| compound | space group | case | method | remark | ΔH_f [eV/atom] | measured |
|---|---|---|---|---|---|---|
| SnGe2SiO8 | Pmmn | - | MACE-MPA-0 (machine-learned potential) | - | -1.98 | - |
| LaNiPb | P6_3/mmc | - | DFT (r2SCAN) | - | -0.44 | - |
| NaHf4Sn2Si | I4/mcm | no spin | DFT (r2SCAN) | - | -0.43 | - |
| cubic potassium bismuthide | - | - | DFT (r2SCAN) | - | -0.50 | K3Bi (P63/mmc): formation enthalpy -226.5 kJ/mol |
| PtCuAl3 | P3m1 | - | DFT (r2SCAN) | - | -0.66 | - |
| CsAuBr2 | C2/c | - | r2SCAN+rVV10 | - | -1.10 | - |
| Pt3Ga | P6_3/m | - | DFT (r2SCAN) | - | -0.41 | Pt3Ga (Pm-3m): formation enthalpy -165 kJ/mol (powder, direct synthesis calorimetry at 1373 K) |
| Cd2HgS3 | I-4m2 | - | DFT (LDA) | doubtful: it includes the strain energy of another functional's geometry | -0.55 | - |
| TlAg2Te2 | I4/mmm | - | DFT (r2SCAN) | - | -0.17 | - |
| PbCr3O6 | C2/m | - | r2SCAN+rVV10 | - | -2.13 | - |
| Zr2Nb3Mo | R-3m | - | DFT (r2SCAN) | - | -0.02 | - |
| NaLiMn2Cl6 | P2_12_12 | - | DFT (r2SCAN) | - | -1.75 | - |
| CsTlTe2 | I4/mcm | - | DFT-PBE | - | -0.54 | - |
| TaAgCuAl | P4mm | - | DFT-PBEsol | - | -0.07 | - |
| Mo3Ni | Pm-3m | - | DFT (LDA) | - | 0.09 | - |
| Mg2Ag | I4/mmm | - | DFT (r2SCAN) | - | -0.15 | - |
| GaAl4Sb5O20 | I4_1md | - | DFT (r2SCAN) | - | -2.21 | - |
| 3R-calcium disilicide | - | - | DFT (r2SCAN) | - | -0.43 | CaSi2 (C12, R-3m): formation enthalpy -151 kJ/mol (298 K) |
| MgPb5 | P-6m2 | - | DFT (r2SCAN) | - | 0.05 | - |
| Ba(OH)2·H2O | Pmc2_1 | - | DFT (r2SCAN) | - | -1.62 | Ba(OH)2(H2O) (phase not stated): formation enthalpy -298.4 kcal/mol (298 K) |
| U2NSe2 | Pnma | - | r2SCAN+rVV10 | - | -1.70 | - |
| ZrV2N2 | P-42_1m | - | DFT-PBE | - | -1.18 | - |
| Y2MnCrO7 | Imma | - | r2SCAN+U | - | -2.93 | - |
| PbBr2 | Fm-3m | - | vdW-DF-cx | - | -0.86 | PbBr2 (Pnma): formation enthalpy -278.7 kJ/mol (standard enthalpy quoted from a thermochemical table) |